Simulation summary

## Sc3CoAl3Sn2(10-10) slab in P-62m, No. 189, d_slab = 6.0 Å
PBEsol+DMFT results
electronic specific heat coefficient: 19.305 mJ/(mol K²)

## IrNiO4(110) slab in I4_1md, No. 109, d_slab = 8.8 Å
PBEsol+DMFT results
electronic specific heat coefficient: 15.372 mJ/(mol K²)

## TaRuCoGa in F-43m, No. 216, under biaxial strain of +1% in the (111) plane
PBEsol+DMFT results
electronic specific heat coefficient: 18.136 mJ/(mol K²)

## TiTaW2Si2 in Fmm2, No. 42
PBEsol+DMFT results
electronic specific heat coefficient: 11.592 mJ/(mol K²)

## vanadium monoselenide (VSe) in Pnma, No. 62
PBEsol+DMFT results
electronic specific heat coefficient: 3.602 mJ/(mol K²)

## Co2AlGe in P4/mmm, No. 123
PBEsol+DMFT results
electronic specific heat coefficient: 23.600 mJ/(mol K²)

## Ta3FeCo7Sn in R3m, No. 160, at 6 GPa
PBEsol+DMFT results
electronic specific heat coefficient: 56.50 mJ/(mol K²)

## PdTeI2 in P2_1/m, No. 11
PBEsol+DMFT results
electronic specific heat coefficient: 0.624 mJ/(mol K²)

## LaNb2Al4(100) slab in I4/mmm, No. 139, d_slab = 3.5 Å
PBEsol+DMFT results
electronic specific heat coefficient: 26.187 mJ/(mol K²)

## Ba2Ru2O7 in Fd-3m, No. 227, constrained to the Ca2Ru2O7 lattice
PBEsol+DMFT results
electronic specific heat coefficient: 22.20 mJ/(mol K²)

## NdCo2As2 in I4/mmm, (101) surface, 7.4 Å film
PBEsol+DMFT results
electronic specific heat coefficient: 14.035 mJ/(mol K²)

## LuRu3B in Pm-3m, No. 221, constrained to the HfRu3B lattice
PBEsol+DMFT results
electronic specific heat coefficient: 19.530 mJ/(mol K²)

## L12 Ni3Sn
PBEsol+DMFT results
electronic specific heat coefficient: 9.144 mJ/(mol K²)
lab value: Ni3Sn (P63/mmc): Sommerfeld coefficient = 9 mJ/(mol K²) (from the heat capacity, on a polycrystal)

## BaSrCaTcO6 in I-4, No. 82
PBEsol+DMFT results
electronic specific heat coefficient: 31.00 mJ/(mol K²)

## Cr3Ge in Fm-3m, No. 225
PBEsol+DMFT results
electronic specific heat coefficient: 15.996 mJ/(mol K²)

## TiIrGe in P-6m2, No. 187
PBEsol+DMFT results
electronic specific heat coefficient: 5.379 mJ/(mol K²)

## Pd2AuCoSn4 in P-3m1, No. 164
PBEsol+DMFT results
electronic specific heat coefficient: 14.240 mJ/(mol K²)

## MgNiP in P4/nmm, (100) surface, 9.4 Å film
PBEsol+DMFT results
electronic specific heat coefficient: 5.454 mJ/(mol K²)

## NbW2Mo3Co7 in R3m, No. 160
PBEsol+DMFT results
electronic specific heat coefficient: 54.99 mJ/(mol K²)

## CrGa in Cmcm, No. 63
PBEsol+DMFT results
electronic specific heat coefficient: 17.250 mJ/(mol K²)

## Co4ZnGaN2 in P-6m2
PBEsol+DMFT results
electronic specific heat coefficient: 13.400 mJ/(mol K²)

## FeCo5 in P-62m
PBEsol+DMFT results
electronic specific heat coefficient: 70.32 mJ/(mol K²)

## Ta2NbWC3 in R3m
PBEsol+DMFT results
electronic specific heat coefficient: 6.104 mJ/(mol K²)

## ordered Zr0.5Ti0.5Ir3 in Fm-3m, No. 225, uniaxial strain ε = +1.6% along [001]
PBEsol+DMFT results
electronic specific heat coefficient: 6.184 mJ/(mol K²)

## TiAuAl in P-6m2, No. 187
PBEsol+DMFT results
electronic specific heat coefficient: 8.295 mJ/(mol K²)

## Pt3NbSe2Te6 in P3m1, No. 156
PBEsol+DMFT results
electronic specific heat coefficient: 20.20 mJ/(mol K²)

## TiTe2 in P63mc
PBEsol+DMFT results
electronic specific heat coefficient: 4.614 mJ/(mol K²)

## La3CoSn in Pm-3m, +0.8% biaxial strain in the (111) plane
PBEsol+DMFT results
electronic specific heat coefficient: 9.525 mJ/(mol K²)

## NbWC2 in Imm2
PBEsol+DMFT results
electronic specific heat coefficient: 6.192 mJ/(mol K²)

## A15 niobium-germanium (Nb3Ge)
PBEsol+DMFT results
electronic specific heat coefficient: 18.012 mJ/(mol K²)
lab value: Sommerfeld coefficient = 30 mJ/(mol K²) (crystalline, heat capacity)

## V2Ta3Mo2C7 in R3m, No. 160
PBEsol+DMFT results
electronic specific heat coefficient: 20.80 mJ/(mol K²)

## MgSc2Pd3 in P4/mmm, No. 123, uniaxial strain ε = +2.4% along [110]
PBEsol+DMFT results
electronic specific heat coefficient: 6.876 mJ/(mol K²)